Computed values

Fr2Zn3I8 in Cm by r2SCAN+rVV10 → volume 40.8 A^3/atom
RbPbVO₄ in P2₁/m, monoclinic by r2SCAN → electron effective mass m_n* (density of states) 8.7 m_0, effective density of states for electrons at room temperature 6.4e+20 per cm³, splitting between the lowest and second-lowest conduction bands 0.00 eV, hole eff. mass 2.7 m_0, valence-band density-of-states effective mass 5.3 m_0, N_v at room temperature 3.1e+20 per cm³
RbDyO₂ in R3̄m, rhombohedral, O-site N by r2SCAN with HSE06 band edges → zero-phonon transition energy for electron capture by the q = 0 defect 2.65 eV, relaxation energy for electron capture in charge state 0 0.94 eV, mean energy of the phonons coupled to electron capture by a center of charge 0 41 meV, lower bound on the Huang–Rhys factor S for electron capture in charge state 0 22.8, classical activation energy for non-radiative electron capture by a centre of charge 0 0.78 eV, emission maximum assuming radiative electron capture by a center of charge 0 1.71 eV
θ-CuAl₂ by r2SCAN → pressure derivative of the highest mode frequency 5.6 cm-1/GPa, Gruneisen parameter of the highest phonon mode 1.93, minimum phonon Gruneisen parameter with a low-frequency cutoff of 50 cm-1 1.3, bulk modulus 114 GPa [experimental value: bulk modulus 117 GPa (powder, equation of state fit)]